Calculated properties

MgPbSe2 in P4/mmm, tetragonal | LDA | density of states within about 0.4 eV of the Fermi level: 0.057 states/eV per atom | energy of mixing from PbSe and MgSe in the Fm-3m structure: 123.4 meV/atom
Na2WO4 in C2/c, monoclinic | r²SCAN+rVV10 | volume: 13 Å³ per atom; vs lab value: Na2WO4 (Fd-3m): volume = 13.59 Å³/atom (298 K, diffraction)
ZrSnO4 in Cmmm, orthorhombic | GGA-PBEsol | lowest optical phonon at the zone centre (negative if imaginary): 118.3 cm⁻¹ | mean electronic relative permittivity: 4.724 | long-wavelength refractive index (mean over directions): 2.173
ordered CdSe0.5Te0.5 in R3m, rhombohedral | BLYP | volume: 35 Å³ per atom
LiGa in Fd-3m, -1% biaxial strain in the (001) plane | GGA-PBE | volume: 15 Å³ per atom; vs lab value: unstrained LiGa (Fd-3m): volume = 14.67 Å³/atom (diffraction)
YVO4 in I41/a, tetragonal, temperature: 300 | Boltzmann equation in PET-MAD, on a structure that the potential relaxed and DFT didn't | share of the lattice thermal conductivity that is tunnelling between modes at 300 K by the Boltzmann equation in a learned potential: 5 % | share of the heat-carrying phonons' scattering that is by four-phonon collisions at 300 K by the Boltzmann equation in a learned potential: 3 % | free path beyond which half of the heat is carried at 300 K by the Boltzmann equation in a learned potential: 23.0 nm | lattice thermal conductivity along a at 300 K by the Boltzmann equation in a learned potential: 8.57 W/(m K) | lattice thermal conductivity along b at 300 K by the Boltzmann equation in a learned potential: 8.57 W/(m K) | lattice thermal conductivity along c at 300 K by the Boltzmann equation in a learned potential: 6.10 W/(m K); vs lab value: YVO4 (I41/amd): thermal conductivity = 8.9 W/(m K) (in the basal plane, 295 K, quasi-one-dimensional flash method), thermal conductivity = 9.5 W/(m K) (single crystal, along c, undoped, approximate literature average)
Al in Fm-3m, -0.5% biaxial strain in the (110) plane | GGA-PBE | density of states within about 0.2 eV of the Fermi level: 0.405 states/eV per atom | mean Fermi velocity: 14.29 10⁵ m/s | Drude plasma energy (mean over directions): 12.42 eV | resistivity times mean free path, ρλ (mean over directions): 5.048 10⁻¹⁶ Ω m²; vs lab value: unstrained Al (Fm-3m): plasma energy = 14.76 eV (Drude fit to measurements, epsilon infinity taken as 1), product of resistivity and mean free path = 7.6 10⁻¹⁶ Ω m² (single crystal, by Fuchs' model, residual resistivity against thickness)
V2Mo3C5 in P63/mmc, hexagonal | GGA-PBE | magnetic moment: 0.0 μB per atom
WPo3O9 in P63, hexagonal | an optimally tuned hybrid (PBE-based) | tuned share of exact exchange at short range: 19.1 % | spread of the Wannier function that it's tuned on: 0.96 Å²
YTiB4 in Immm | r²SCAN | formation energy: -0.7 eV per atom
PbBiO2Cl in Cmcm | r²SCAN | formation energy: -1.4 eV per atom
cubic CsCdCl3 | GGA-PBEsol | lowest optical phonon at the zone centre (negative if imaginary): 45.88 cm⁻¹
Na2Re3O9 in P-3m1 | r²SCAN, from the Fermi surface | mean plasma frequency: 5.82 eV
CsBiF4 in Pnma, orthorhombic | rev-vdW-DF2 | density: 6.63 g/cm³ | energy above competing phases: 11 meV/atom
CsCl-type LaCd in Pm-3m, cubic | PET-OMAD-S (machine-learned potential) (remark: without LO-TO splitting) | highest zone-center phonon: 99 cm⁻¹
Li3Ca4RhN4 in Cmmm, orthorhombic | phonons alone in r²SCAN, at 300 K | mean free path of electrons at 300 K in r2SCAN: 25.2 nm
Y2AsSe(0 0 1) in P4/mmm, tetragonal | r²SCAN+rVV10 | surface energy: 0.8 J/m²
rock-salt CaSe in Fm-3m, cubic, 3 GPa | GGA-PBEsol | bulk modulus: 63 GPa; vs lab value: CaSe (rock-salt, Fm-3m) at ambient pressure: bulk modulus = 49 GPa
Na5Fe2Au3O10 in C2/m, monoclinic | r²SCAN+U | volume: 13 Å³ per atom
Pb2SiSe4 in P2/c, monoclinic | r²SCAN | electron effective mass: 0.90 electron masses
Co18In in R-3, rhombohedral | r²SCAN | density: 9.09 g/cm³ | cohesive energy: 4.54 eV/atom | states at Fermi level: 0.64 per eV per atom
Rb3AgTe2 in Ibam, orthorhombic | GGA-PBE | volume: 50 Å³ per atom
TaHfWC3 in I4mm, tetragonal | GGA-PBEsol | lowest optical phonon at the zone centre (negative if imaginary): 110.7 cm⁻¹
CsBaPoF in P4/nmm, tetragonal | r²SCAN | density: 5.77 g/cm³ | energy above competing phases: 194 meV/atom | cohesive energy: 3.71 eV/atom
rock-salt BaTe | GGA-PBEsol | hole mass (harmonic mean over directions): 0.364 m_e | shear modulus (Hill average): 17.87 GPa | Young's modulus (Hill average): 45.26 GPa | elastic constant C11: 78.74 GPa | elastic constant C12: 8.99 GPa
Li2PtIrTe4 in P-3m1, trigonal | r²SCAN | formation energy: -0.6 eV per atom
Rb6HgS4 in P63mc, hexagonal | a switching path (energies and Berry phases in r²SCAN+rVV10) | ideal switching field: 133.0 MV/cm
Li7Zn5Ge3 in P-43m, cubic | r²SCAN | magnetic moment: 0.0 μB per atom
sulvanite-type Cu3TaTe4 | LDA | formation energy: -0.2 eV per atom
gamma-LiFeO2 in I41/amd | GGA-PBE | computed band gap: 0.6 eV
Bi2Te3 in R-3m, rhombohedral, 2D sheet, 2-layer-thick film | PBE+D3(BJ) | cleavage energy: 0.5 J/m²
hcp Ru | LDA (remark: without LO-TO splitting) | highest zone-center phonon: 270 cm⁻¹